Simulation summary

According to PBEsol, Zn4S2SeTe [P3m1] (remark: doubtful: the gap is so narrow that the bands may be inverted) has an orientationally averaged effective hole mass (harmonic average) of 0.236 m_e.
According to rSCAN, alpha-germanium telluride (ε$_{biax}$ = +2% in the (0001) plane) has a theoretical minimum direct energy gap of 0.851 eV.
At the PBE0 level, CsCl-type cesium bromide [Pm$\bar{3}$m, No. 221] (at 4 GPa) shows a theoretical minimum direct energy gap of 6.345 eV. When CsBr (CsCl type, Pm-3m) at ambient pressure is measured, the band gap is 7.3 eV (mostly low-temperature values).
At the HSE06 level, rhombohedral B$_{6}$S [R$\bar{3}$m, No. 166] shows a theoretical energy gap of 2.06 eV.
According to PET-OMAD-S (machine-learned potential), 2H-zinc sulfide has a formation energy per atom of -0.83 eV per atom. In experiments on ZnS (zinc blende, F-43m), the formation enthalpy is -49.2 kcal/mol, or -1.07 eV/atom (298 K).
According to r2SCAN, monoclinic Li$_{4}$Sn$_{3}$O$_{8}$ [C2/m, No. 12] has an average volume per atom of 11.0 A^3/atom.
According to B3LYP+D3(BJ)-ATM, rhombohedral Ga$_{3}$AlN$_{4}$ [R$\bar{3}$m, No. 166] has a theoretical minimum direct energy gap of 3.236 eV. In the lab, Ga3AlN4 (alloy, P63mc) shows a band gap of 3.95 eV (film, 106 nm, 300 K, spectroscopic ellipsometry).
At the DD-r2SCANH with spin-orbit coupling level, trigonal lithium hexafluorohafnate (Li$_{2}$HfF$_{6}$) [P$\bar{3}$1m, No. 162] shows an energy by which the lowest direct gap exceeds the band gap with the DD-r2SCANH functional of 0.15 eV.
At the r2SCAN+U level, monoclinic Cr$_{2}$O$_{3}$F [Cc, No. 9] shows a largest site-resolved magnetic moment of 2.14 μB, a J$_{s}$ of 0.98 T, an unsigned degree of spin polarisation at E$_{F}$ of 100 % and an energetic preference for ferromagnetism over the lowest-lying alternative ordering of 50 meV per magnetic atom.
According to r2SCAN, tetragonal TaTiC$_{2}$ [P4/mmm, No. 123] ((1,1) superlattice) has an intrinsic resistivity at 300 K of 15.3 μΩ cm.
At the GW (G0W0@PBE) level, tetragonal barium trisulfide (BaS$_{3}$) [P$\bar{4}$2$_{1}$m, No. 113] shows a theoretical minimum direct energy gap of 2.596 eV. In the lab, BaS3 (P-421m) shows an optical gap of 2.6 eV (give or take 0.1, at room temperature, from a Tauc plot of transmittance, on a polycrystalline film).
According to PBE+D3(BJ), a two-dimensional (2D) nanosheet of monoclinic BiSb$_{3}$Te$_{6}$ [Cm, No. 8] (N = 3 layers) has a valence band maximum below the vacuum level of 4.64 eV.
At the r2SCAN+U+rVV10 level, orthorhombic tungsten(III) chloride (WCl$_{3}$) [Immm, No. 71] shows a largest site-resolved magnetic moment of 1.87 μB, a J$_{s}$ of 0.00 T and an energetic preference for ferromagnetism over the lowest-lying alternative ordering of -87.8 meV per magnetic atom.
At the r2SCAN level, antiperovskite La$_{3}$SnN shows an intrinsic resistivity at 300 K of 44.2 μΩ cm.
According to PET-OMAD-S (machine-learned potential), trigonal MgZnTe$_{2}$ [P3m1, No. 156] has a compression modulus of 41 GPa.
According to PBEsol, cubic Ti$_{3}$InB [Pm$\bar{3}$m, No. 221] has a crystal density of 5.68 g/cc and a DOS at E$_{F}$ of 0.73 per eV per atom.